DFT results

Formula  Symmetry  Method  Result  experiment
NaThO(AsO4)  C2/c, No. 15  DFT-r2SCAN  calculated minimum direct band gap 3.54 eV; calculated band gap in the presence of spin-orbit coupling 3.41 eV  -
BiInF$_{4}$  I4$_{1}$/amd  DFT-HSE06  calculated minimum direct band gap 3.06 eV; calculated band gap in the presence of spin-orbit coupling 2.27 eV; calculated minimum vertical band gap in the presence of SOC 2.45 eV  -
MgF2  Imma  DFT-HSE06  calculated minimum direct band gap 8.67 eV; calculated band gap in the presence of spin-orbit coupling 8.60 eV  MgF2 (P42/mnm): band gap = 12.0 eV
Rb$_{2}$Ba$_{3}$Cu$_{2}$Sb$_{2}$S$_{10}$  C2/m  DFT-HSE06  calculated minimum direct band gap 2.37 eV; calculated band gap in the presence of spin-orbit coupling 2.31 eV; calculated minimum vertical band gap in the presence of SOC 2.36 eV  -
Na$_{3}$CrTi$_{2}$S$_{6}$  C2/m  DFT-HSE06  calculated minimum direct band gap 1.54 eV  -
ZnNi4O5  C2/m  GW (G₀W₀@r2SCAN)  calculated minimum direct band gap 3.43 eV; calculated band gap in the presence of spin-orbit coupling 3.34 eV; renormalisation factor Z at the valence-band maximum 0.71; QP weight at the CBM 0.78  -
alpha-NaVO$_{3}$  -  DFT-HSE06  calculated minimum direct band gap 4.90 eV; calculated band gap in the presence of spin-orbit coupling 4.87 eV  band gap = 3.1 eV (powder, 295 K, diffuse reflectance)
C15H24N2O4  P1  DFT-HSE06  calculated minimum direct band gap 5.27 eV; calculated band gap in the presence of spin-orbit coupling 5.13 eV  -
Pb$_{2}$As$_{2}$S$_{5}$  P2$_{1}$  DFT-HSE06  calculated minimum direct band gap 2.29 eV  band gap = 1.39 eV
Li$_{5}$SiP$_{3}$  P2$_{1}$/c  DFT-HSE06  calculated minimum direct band gap 2.30 eV; density 1.89 g/cc; decomposition energy ΔE$_{d}$ (compound minus competing phases) -21 meV/atom  -
La4Ga2AsN5  C2/c  DFT-HSE06  calculated minimum direct band gap 1.96 eV; calculated band gap in the presence of spin-orbit coupling 1.49 eV  -
Ba3O2(AsO4)  Cmc21  DFT-HSE06  calculated minimum direct band gap 1.17 eV  -